NaBiTi2O2F8 (C2) was studied in r²SCANh, where its calculated lowest direct bandgap equals 4.64 eV, its calculated SOC-corrected band gap equals 4.45 eV, its mass per unit volume equals 4.27 g/cm3 and its E_compound − E_competing phases equals 37 meV per atom.

Within hybrid DFT (HSE06), C16H28CuN4O14 (P-1) is found to have a calculated lowest direct bandgap of 4.50 eV.

Within hybrid DFT (HSE06), K3WF7 (Cm) is found to have a calculated lowest direct bandgap of 3.87 eV.

Within hybrid DFT (HSE06), Na2ThSnSe4 (P2/m) is found to have a calculated lowest direct bandgap of 1.73 eV, a calculated SOC-corrected band gap of 1.53 eV and a calculated smallest direct gap including spin–orbit coupling (SOC) of 1.72 eV.

Within hybrid DFT (HSE06), CeSb3S6 (P21/m) is found to have a calculated lowest direct bandgap of 1.64 eV.

Within hybrid DFT (HSE06), CsTlSO4 (Cmcm) is found to have a calculated lowest direct bandgap of 4.53 eV, a calculated SOC-corrected band gap of 4.24 eV and a calculated smallest direct gap including spin–orbit coupling (SOC) of 4.24 eV.

Within hybrid DFT (HSE06), Ru2O2F5 (P-1) is found to have a calculated lowest direct bandgap of 1.23 eV.

Within hybrid DFT (HSE06), ScTlPo2 (R-3m) is found to have a calculated lowest direct bandgap of 0.88 eV and a calculated SOC-corrected band gap of 0.00 eV.

Within hybrid DFT (HSE06), Ba4BiPO (I4mm) is found to have a calculated lowest direct bandgap of 1.11 eV, a calculated SOC-corrected band gap of 0.69 eV and a calculated smallest direct gap including spin–orbit coupling (SOC) of 0.69 eV.

Measurements on Cu2ZnGeSe4 (I-4) find a band gap of 1.38 eV (powder, diffuse reflectance). CZGeSe (I-4) was studied in HSE06+D3, where its calculated lowest direct bandgap equals 1.31 eV.

Within hybrid DFT (HSE06), CsNa2Ca2F7 (I4/mmm) is found to have a calculated lowest direct bandgap of 8.94 eV and a calculated SOC-corrected band gap of 8.75 eV.

In the lab, LuFeO3 (Pnma) shows an optical gap of 2.06 eV (orthorhombic perovskite, powder, UV-visible absorbance). Within hybrid DFT (HSE06), o-LuFeO3 is found to have a calculated lowest direct bandgap of 3.70 eV.

Within hybrid DFT (HSE06), MnUTe3 (Cmcm) is found to have a calculated lowest direct bandgap of 0.33 eV.

When Bi2Se3 (rhombohedral, R-3m) is measured, the band gap is 0.3 eV (single crystal). When Bi2Se3 (tetradymite, R-3m) is measured, the band gap is 0.27 eV (298 K). bismuth triselenide (P21/m) was studied in hybrid DFT (HSE06), where its calculated lowest direct bandgap equals 1.21 eV, its calculated SOC-corrected band gap equals 0.61 eV and its calculated smallest direct gap including spin–orbit coupling (SOC) equals 0.63 eV.

Within DFT (r2SCAN), KAsP2O7 (P-1) (no spin) is found to have a calculated lowest direct bandgap of 4.48 eV.

Experimentally, Cd2Ge7O16 (P-4b2) has a density of 5.6 g/cm³. Cd2Ge7O16 (P-4b2) was studied in hybrid DFT (HSE06), where its calculated lowest direct bandgap equals 4.36 eV, its mass per unit volume equals 5.52 g/cm3 and its E_compound − E_competing phases equals -2 meV per atom.

BaCa3SiN4 (I41/a) was studied in hybrid DFT (HSE06), where its calculated lowest direct bandgap equals 2.69 eV, its calculated SOC-corrected band gap equals 2.38 eV, its mass per unit volume equals 3.85 g/cm3 and its E_compound − E_competing phases equals 32 meV per atom.

Within hybrid DFT (HSE06), KLiRhF5 (C2/c) is found to have a calculated lowest direct bandgap of 3.56 eV and a calculated SOC-corrected band gap of 3.51 eV.

Within hybrid DFT (HSE06), GaSF (P3m1) is found to have a calculated lowest direct bandgap of 4.56 eV and a calculated SOC-corrected band gap of 4.55 eV.

Ba3In2O5F2 (I4/mmm) was studied in hybrid DFT (HSE06), where its calculated lowest direct bandgap equals 4.31 eV, its mass per unit volume equals 6.29 g/cm3 and its E_compound − E_competing phases equals 16 meV per atom.

Rb6InP3 (P1) was studied in hybrid DFT (HSE06), where its calculated lowest direct bandgap equals 1.38 eV and its calculated SOC-corrected band gap equals 1.34 eV.

Gd3In5S12 (P3m1) was studied in hybrid DFT (HSE06), where its calculated lowest direct bandgap equals 1.74 eV.

Within hybrid DFT (HSE06), yttrium digermanate (C2/m) is found to have a calculated lowest direct bandgap of 5.93 eV.

PbPdP2O7 (Pnma) was studied in hybrid DFT (HSE06), where its calculated lowest direct bandgap equals 2.55 eV, its calculated SOC-corrected band gap equals 2.52 eV and its calculated smallest direct gap including spin–orbit coupling (SOC) equals 2.53 eV.

Within hybrid DFT (HSE06), FrPH (P1) is found to have a calculated lowest direct bandgap of 2.58 eV, a calculated SOC-corrected band gap of 2.40 eV and a calculated smallest direct gap including spin–orbit coupling (SOC) of 2.56 eV.

La2MgTe4 (I-42d) was studied in r²SCAN+rVV10, where its calculated lowest direct bandgap equals 1.34 eV and its calculated SOC-corrected band gap equals 1.08 eV.

Within hybrid DFT (HSE06), CaB2S3O13 (P21/m) is found to have a calculated lowest direct bandgap of 8.62 eV and a calculated SOC-corrected band gap of 8.58 eV.

Within DFT (r2SCAN), AgInMo2O8 (P-3m1) is found to have a calculated lowest direct bandgap of 3.48 eV.

Within hybrid DFT (HSE06), Ba6ThO8 (Fm-3m) is found to have a calculated lowest direct bandgap of 4.09 eV, a calculated SOC-corrected band gap of 3.86 eV and a calculated smallest direct gap including spin–orbit coupling (SOC) of 3.86 eV.

Within DFT (r2SCAN), Be3Ga8GeSi2B2As16 (P-4) is found to have a calculated lowest direct bandgap of 1.17 eV.

Within hybrid DFT (HSE06), CsGa(SeO4)2 (P-3) is found to have a calculated lowest direct bandgap of 5.45 eV and a calculated SOC-corrected band gap of 5.30 eV.

C2H6N4NaO4P (C2/c) was studied in r²SCAN+rVV10, where its calculated lowest direct bandgap equals 5.39 eV.